Calculated properties

When perovskite BaZrS3 (Pnma) is calculated with DFT-HSE06, the theoretical energy band gap is 1.8 eV. In experiments on it, the band gap is 1.94 eV (powder).
When tetragonal CoCeSiN (No. 129) is calculated with DFT-HSE06, the theoretical energy band gap is 0.0 eV.
When monoclinic Au₅Hf (No. 12) is calculated with TM, the theoretical energy band gap is 0.0 eV.
When TaNbPd6 (P-6m2) is calculated with LDA (VWN), the theoretical energy band gap is 0.0 eV.
We ran DFT-HSE06 on the (100) monoclinic NbTiCN surface (No. 12) (8.7 Å thick) and found that its theoretical energy band gap is 0.0 eV.
When rhombohedral NbZr₂HfN₄ (No. 166) is calculated with DFT-r2SCAN, the theoretical energy band gap is 0.0 eV.
When orthorhombic barium orthogermanate (No. 62) is calculated with r²SCAN0, the theoretical energy band gap is 7.2 eV.
When monoclinic Sr₆AsP₂N (No. 14) is calculated with r²SCAN+rVV10, the theoretical energy band gap is 1.1 eV.
We ran DFT-HSE06 on Sn3Ge (P-4m2) and found that its theoretical energy band gap is 0.0 eV.
We ran DFT-HSE06 on orthorhombic Pd₄NbTi (No. 47) and found that its theoretical energy band gap is 0.0 eV.
When tetragonal ordered Hg₀.₅Zn₀.₅O (No. 122) is calculated with DFT-HSE06, the theoretical energy band gap is 0.3 eV.
We ran DFT-HSE06 on ZrP2S8 (P-4n2) and found that its theoretical energy band gap is 2.2 eV.
When Sr3Sc4O9 (R3) (on the lattice of Sr3Lu4O9) is calculated with DFT-HSE06, the theoretical energy band gap is 5.0 eV.
We ran DFT-r2SCAN on the (100) tetragonal RhZnYGe₂ surface (No. 119) (6.0 Å thick) and found that its theoretical energy band gap is 0.0 eV.
We ran HSEsol on rock salt samarium monotelluride (4f electrons not frozen in the core) and found that its theoretical energy band gap is 0.1 eV. In the lab, it shows a band gap of 0.63 eV (cubic, 4f-5d transition).
We ran DFT (LDA) on rhombohedral Mg₇S₅Se₂ (No. 166) (-2.4% (0001) biaxial strain) and found that its theoretical energy band gap is 1.7 eV.